Calculated properties

Na$_2$SO$_3$ in P$\bar{3}$, No. 147 | r²SCAN | atomic volume: 13.0 Å^3/atom; vs expt.: volume = 13.10 Å³/atom (diffraction)
Ag$_4$Br$_5$F$_2$ in C2/m, No. 12 | r2SCAN+rVV10 | atomic volume: 23.1 Å^3/atom
As$_2$TeSeBr$_2$ in Pm, No. 6, Pm order with 62% unlike pairs | LDA | atomic volume: 27.1 Å^3/atom
Rh$_4$Ir$_2$Pt$_3$ in C2/m, No. 12 | r²SCAN | atomic volume: 14.3 Å^3/atom
Nb$_3$Cr$_8$Zn in P3m1, No. 156 | HSE06 | atomic volume: 13.2 Å^3/atom
Ti$_3$Cu$_2$Ga$_4$ in C2/m, No. 12 | r²SCAN | atomic volume: 14.7 Å^3/atom
Zr$_3$Fe$_4$Si$_4$ in Immm, No. 71 | r²SCAN | atomic volume: 14.7 Å^3/atom
Be$_2$CoAl$_3$O$_8$ in P2$_1$/c, No. 14, no spin | r2SCAN+U | atomic volume: 8.1 Å^3/atom
YAl$_2$C$_2$ in P6$_3$/mmc, No. 194 | r²SCAN | atomic volume: 13.8 Å^3/atom
K$_2$GeSi$_3$O$_9$ in P6$_3$/m, No. 176 | r²SCAN | atomic volume: 12.6 Å^3/atom
MgNi$_4$Ga$_3$ in R$\bar{3}$m, No. 166 | PBEsol | atomic volume: 12.2 Å^3/atom
Ti$_3$Mn$_2$Fe in P4/mmm, No. 123 | r²SCAN (remark: doubtful) | atomic volume: 13.6 Å^3/atom
Ca$_4$InGa$_3$ in Pmm2, No. 25 | r²SCAN | atomic volume: 26.9 Å^3/atom
C12H11N3OS in P-1 | r2SCAN+rVV10 | atomic volume: 9.5 Å^3/atom
Ba$_{12}$Hf$_6$Zr$_5$TiO$_{36}$ in Pmmm, No. 47 | PBEsol | atomic volume: 14.3 Å^3/atom
TiPt2S2Se4 in P3m1, at 2 GPa | rVV10 | atomic volume: 20.6 Å^3/atom
Pd3InSi4 in C2/m | r²SCAN | atomic volume: 17.4 Å^3/atom
Sc2FeAl4Si2 in I4/mmm | r²SCAN | atomic volume: 16.6 Å^3/atom
GeTi$_2$SiSb$_2$ in P$\bar{4}$m2, No. 115 | optB86b-vdW | atomic volume: 18.4 Å^3/atom
KCuSe in P63/mmc | r²SCAN | atomic volume: 24.1 Å^3/atom; vs expt.: volume = 24.06 Å³/atom (diffraction)
InAl3N3As in R3m | r²SCAN | atomic volume: 14.3 Å^3/atom
Fe$_2$CoNi$_5$ in Pmmm, No. 47, +2.4% uniaxial strain along [001] | MEAM (force field) | atomic volume: 11.3 Å^3/atom
FeCo in R-3m | rMS-RPBEl | atomic volume: 11.3 Å^3/atom; vs expt.: FeCo (Pm-3m): volume = 11.66 Å³/atom (diffraction)
LaBiO$_2$Te in I4mm, No. 107 | PET-OMat-S (machine-learned potential) | atomic volume: 21.6 Å^3/atom